Calculated properties

| Compound | Space group | Functional | Result | lab value |
|---|---|---|---|---|
| tetragonal KFe2As2 | I4/mmm, No. 139 | r²SCAN | largest on-site spin moment (sphere-integrated) 2.94 μB | - |
| monoclinic Mn2Zn6Ge | C2/m, No. 12 | r²SCAN | largest on-site spin moment (sphere-integrated) 3.62 μB | - |
| cubic CeRu4Sb12 | Im-3, No. 204 | r²SCAN | largest on-site spin moment (sphere-integrated) 1.05 μB | - |
| tetragonal Cr3Rh4Si | I4/mmm, No. 139 | r²SCAN | largest on-site spin moment (sphere-integrated) 2.93 μB | - |
| Mn3Cr2Sn(PO4)6 | P1 | r2SCAN+U | largest on-site spin moment (sphere-integrated) 4.03 μB | - |
| tetragonal LiCuNp2O2Te2 | P-4m2, No. 115 | r²SCAN | largest on-site spin moment (sphere-integrated) 3.35 μB | - |
| monoclinic SrFe2Ge2 | C2/m, No. 12 | r²SCAN | largest on-site spin moment (sphere-integrated) 2.77 μB | - |
| CePd2Ge2 | I4/mmm | r²SCAN | largest on-site spin moment (sphere-integrated) 0.96 μB | ordered moment 0.85 μB (for Ce, at 1.8 K, by neutron diffraction, on a polycrystal) |
| monoclinic Li4PbCoO6 | C2, No. 5 | r2SCAN+U | largest on-site spin moment (sphere-integrated) 1.06 μB | - |
| tetragonal Sc8Hf | I4/mmm, No. 139 | r²SCAN | largest on-site spin moment (sphere-integrated) 0.43 μB | - |
| tetragonal TlNpO3 | P4/mbm, No. 127 | r2SCAN+U | largest on-site spin moment (sphere-integrated) 1.76 μB; energy of the lowest competing magnetic order relative to the lowest altermagnetic order -14 meV per magnetic atom | - |
| monoclinic Hf2Zr8Ti | C2/m, No. 12 | r²SCAN | largest on-site spin moment (sphere-integrated) 1.42 μB | - |
| inverse spinel CuGa2O4 | Imma, No. 74 | r²SCAN | largest on-site spin moment (sphere-integrated) 0.68 μB; energy of the lowest competing magnetic order relative to the lowest altermagnetic order -12 meV per magnetic atom | - |
| monoclinic Cu3(TeO3)2F2 | C2/m, No. 12 | r2SCAN+U+rVV10 | largest on-site spin moment (sphere-integrated) 0.74 μB | - |
| orthorhombic CuMg14ZnO16 | Pmmm, No. 47 | r2SCAN+U | largest on-site spin moment (sphere-integrated) 0.69 μB | - |
| tetragonal MoMnPt2 | P4/mmm, No. 123 | r²SCAN | largest on-site spin moment (sphere-integrated) 4.01 μB | - |
| Ag2CoF6 | P21/c | r2SCAN+U | largest on-site spin moment (sphere-integrated) 3.06 μB; energy of the lowest competing magnetic order relative to the lowest altermagnetic order -7.2 meV per magnetic atom | - |
| monoclinic Ag3Fe(AsO4)2 | C2/m, No. 12 | r2SCAN+U | largest on-site spin moment (sphere-integrated) 4.05 μB | - |
| triclinic Mn4Pd7Au | P-1, No. 2 | r²SCAN | largest on-site spin moment (sphere-integrated) 4.15 μB | - |
| Ti4IrBi2 | I4/mcm | r²SCAN | largest on-site spin moment (sphere-integrated) 0.57 μB; energy of the lowest competing magnetic order relative to the lowest altermagnetic order -13 meV per magnetic atom | - |
| hexagonal YFe3CoB | P6/mmm, No. 191 | r²SCAN | largest on-site spin moment (sphere-integrated) 2.51 μB; energy of the lowest competing magnetic order relative to the lowest altermagnetic order -268 meV per magnetic atom | ordered moment 2.1 μB (for Fe, 300 K, 2c site, neutron diffraction) |
| monoclinic Ti3O(PO4)3 | P21/m, No. 11 | r2SCAN+U | largest on-site spin moment (sphere-integrated) 0.68 μB; splitting between spin-up and spin-down bands averaged over the top 1 eV of filled states 0.001 eV; average spin splitting within 1 eV above the conduction band minimum 0.002 eV; energy of the lowest competing magnetic order relative to the lowest altermagnetic order 0.0 meV per magnetic atom | - |
| monoclinic K2CoI3Br | P21/m, No. 11 | r2SCAN+U+rVV10 | largest on-site spin moment (sphere-integrated) 2.56 μB | - |
| FeRh6Al | C2/m | r²SCAN | largest on-site spin moment (sphere-integrated) 3.35 μB | - |